Simulation summary

crystal & space group & system & theory & remark & result & experiment \\
\hline
amorphous Hf65Al35 oxide & - & - & r2SCAN+rVV10 & a learned potential made the glass & mean Born charge (Al) 2.98 e; mean Born charge (Hf) 4.86 e; mean Born charge (O) -2.31 e & - \\
C9H12N6O5 & No. 2 & - & r2SCAN+rVV10 & - & mean Bader charge (C) 1.01 e; mean Bader charge (H) 0.28 e; mean Bader charge (O) -1.11 e; mean Bader charge (N) -1.15 e & - \\
Sc3Pd4In & No. 166 & - & r2SCAN & - & shear modulus 40.4 GPa; Young's modulus 109 GPa; Poisson ratio 0.35; density 7.94 g/cm³; hydrostatic bulk modulus 124 GPa; universal anisotropy index 0.40 & - \\
Mg3BeO4 & No. 8 & - & HSE06+BSE & - & binding energy of the lowest direct exciton 0.542 eV; energy of the lowest bright exciton 4.992 eV; refractive index at 589 nm with excitons 1.787 & - \\
Sr3TiO5 & No. 130 & - & r2SCANh & - & theoretical least direct gap 4.67 eV; density 4.51 g/cm³ & - \\
FrRb3Na2Bi2 & No. 156 & - & r2SCAN+rVV10 & - & energy above hull 11 meV/atom; density 4.43 g/cm³; formation energy with spin-orbit coupling -0.491 eV/atom; states at Fermi level with spin-orbit coupling 0.011 per eV per atom & - \\
zinc-blende SiGe & F-43m & Sb on Si's site next to a vacancy of Si, an ordered alloy & r2SCAN & Sb_Si–v_Si(+1) can rearrange into a lower defect; Sb_Si–v_Si can rearrange into a lower defect & binding energy (positive if they attract) (Sb_Si(+1) + v_Si(0) → Sb_Si–v_Si(+1)) 0.39 eV & - \\
CoNiCu4Al4 & No. 8 & at 1.5 GPa & LDA & - & theoretical band gap 0.00 eV & - \\
BeAl2S4 & No. 227 & - & HSE06 & - & theoretical least direct gap 3.21 eV & - \\
Na2Mn3Cl8 & No. 166 & at 300 K & r2SCAN+U & - & lattice thermal conductivity within one 100 nm grain (a) 1.4 W/(m K); lattice thermal conductivity within one 100 nm grain (b) 1.4 W/(m K); lattice thermal conductivity within one 100 nm grain (c) 0.93 W/(m K) & - \\
NdAuAs2 & No. 62 & - & r2SCAN & - & band centre from the Fermi level (filled shells, As 4p) -3.04 eV & - \\
kilchoanite (Ca3Si2O7) & - & hole carriers & r2SCAN with spin–orbit coupling & The holes are so heavy that they may hop rather than move in bands, which the calculation assumes & Seebeck coefficient at 600 K (doping 1e+18 per cm³) 807 μV/K; Seebeck coefficient at 600 K (doping 1e+19 per cm³) 608 μV/K; Seebeck coefficient at 600 K (doping 1e+20 per cm³) 410 μV/K; Seebeck coefficient at 600 K (doping 1e+21 per cm³) 213 μV/K & - \\
Tl3Sc3HfTe8 & No. 166 & - & r2SCAN+rVV10 & - & electrons per atom (filled shells, Te 5s) 1.7; band centre from the valence band top (filled shells, Te 5s) -11.42 eV; electrons per atom (filled shells, Te 5p) 4.6; band centre from the valence band top (filled shells, Te 5p) -2.92 eV & - \\
SrAu2Si2 & No. 139 & dilute Ca dopant & r2SCAN & it replaces Sr & heat of solution at saturation 0.09 eV; change of volume -4.4 Å³ per solute atom & - \\
Cu2Ga2SeS3 & No. 5 & substitutional N on the S site, site 2b at 0 0.24 0.5 & HSE06 & further charges may be stable & transition level above valence band (0/-1) 0.34 eV; transition level below conduction band (0/-1) 1.59 eV & - \\
Y5Sn3 & No. 193 & - & MS2 & - & lattice constant a 9.048 Å; lattice constant c 6.645 Å & a = 8.902, c = 6.536 Å (diffraction) \\
Pb2Cd2S3Te & No. 160 & - & HISS & - & theoretical smallest direct gap 1.804 eV; hole mass (harmonic mean over directions) 0.914 m_e & - \\
La2O2Se & No. 164 & substitutional vanadium on the La site & HSE06 & - & transition level above valence band (+2/+1) 0.75 eV; transition level below conduction band (+2/+1) 2.63 eV; transition level above valence band (+1/0) 1.39 eV; transition level below conduction band (+1/0) 2.00 eV; transition level above valence band (0/-1) 2.12 eV; transition level below conduction band (0/-1) 1.26 eV & - \\
SrThI6 & C2/c & - & r2SCAN+rVV10 & - & theoretical least direct gap with spin-orbit coupling 3.19 eV & - \\
CaFeZrNbO7 & No. 15 & - & r2SCAN+U & - & volume 12.0 Å³ per atom & - \\
Tm6Mn23 & No. 225 & - & r2SCAN & - & net moment without 4f moments 34.78 μB per formula unit; magnetisation without 4f moments 0.81 T; spin polarisation at Fermi level percent without 4f moments 74 & - \\
melt-quenched amorphous In-Ga-Zn-O (cation ratio In:Ga:Zn = 51:39:10) & - & - & r2SCAN+rVV10 & a learned potential made the glass & density 6.161 g/cm³; Young's modulus 106.169 GPa; mean coordination of the cations 4.975; mean bond length 2.045 Å; formation energy -1.848 eV/atom & - \\
Na2ScMoO4 & P2/m & - & r2SCAN+U & - & hole mass (along b) 1.8 m_e; hole mass (at 9° from a) 4.3 m_e; hole mass (at 9° from the normal to the ab plane) 9.5 m_e & - \\
Sc2Ag2Ga3 & Cmcm & - & r2SCAN & - & unscreened plasma energy of free electrons 3.63 eV; least unscreened plasma energy over polarisations 2.68 eV; lowest plasmon 13.13 eV; plasmonic quality −ε1/ε2 at 633 nm 0.10; sunlight absorbed by an opaque piece 43 %; daylight through a 10 nm film 29 % & - \\